When Li2MgNpS4 [P2/m] is calculated with r2SCAN, the energy above the ground-state hull is 5 meV per atom, the cohesive energy of the solid is 4.33 eV atom⁻¹, the density is 4.33 g/cm^3 and the formation enthalpy with spin-orbit coupling is -1.698 eV atom⁻¹.
We ran r2SCAN+rVV10 on Cmcm FeAl6(111) on C2/c ZnSiO3(010) and found that its shortest film–substrate distance is 1.84 Å and its interface dipole Δ is -0.14 eV.
When ZrCaLiNaF₈ [I-4] is calculated with r2SCAN+U, scaled to measurement, the r²SCAN+U emission energy Eem of Mn²⁺ is 2.59 eV.
We ran r2SCAN on Al₂ZrHf [Amm2] and found that its elastic constant C11 is 216 GPa, its elastic constant C12 is 99.4 GPa, its elastic constant C13 is 53.8 GPa, its elastic constant C22 is 174 GPa, its elastic constant C23 is 68.4 GPa and its elastic constant C33 is 246 GPa.
When a (2 0 -1) slab of ThCN [C2/m] is calculated with r2SCAN, the molecular NH₃ adsorption energy (DFT, r2SCAN) is -0.76 eV.
We ran r2SCAN on AlHf₂ScC [P4/mmm] and found that its ρλ along the worst axis is 16.5 ×10⁻¹⁶ Ω m².
We ran r2SCAN on CoCu₃Sr₂Ba₂O₁₂ [Pm] and found that its electronic density of states at the Fermi level N(EF) is 0.49 per eV per atom.
When InSe on PdSe2 is calculated with r2SCAN+rVV10, the adhesion energy is 13.0 meV/Å^2, the interlayer distance is 3.31 Å and the interface dipole Δ is -0.0409 eV.
When La2TiVO6 [P21/c] is calculated with r2SCAN + spin-orbit coupling, the V orbital magnetic moment (spin quantization axis along b) is -0.024 Bohr magnetons.
When chalcopyrite GaCuSe₂ (at 2 GPa) is calculated with r2SCAN, the lattice parameter a is 5.558 Å, the lattice parameter c is 11.00 Å, the density is 5.692 g/cm^3, the ⟨dNN⟩ is 2.391 Å, the shortest Ga–neighbor distance in the first coordination shell is 2.413 Å and the distance from Ga to its farthest first-shell neighbor is 2.413 Å. Measurements on GaCuSe2 (I-42d) at ambient pressure find a = 5.618 Å. Measurements on GaCuSe2 (chalcopyrite, I-42d) at ambient pressure find a density of 5.56 g/cm³.
When Mo (110) on top of YbIn (110) is calculated with r2SCAN+rVV10, the W_sep is 3.00 J/m², the shortest film–substrate distance is 2.83 Å and the contact potential difference Φ(Mo) − Φ(YbIn) is 1.13 eV.
We ran r2SCAN on Co₂Pr₂SiC [Immm] and found that its plasma energy ħω_p is 1.82 eV, its rms Fermi velocity ⟨v_F²⟩^(1/2) is 2.55 ×10⁵ m/s, its figure of merit ρ0λ is 41.8 ×10⁻¹⁶ Ω m², its smallest intraband plasma frequency is 1.42 eV, its maximum Drude plasma frequency is 2.36 eV and its resistivity × MFP along the best axis is 30.8 ×10⁻¹⁶ Ω m².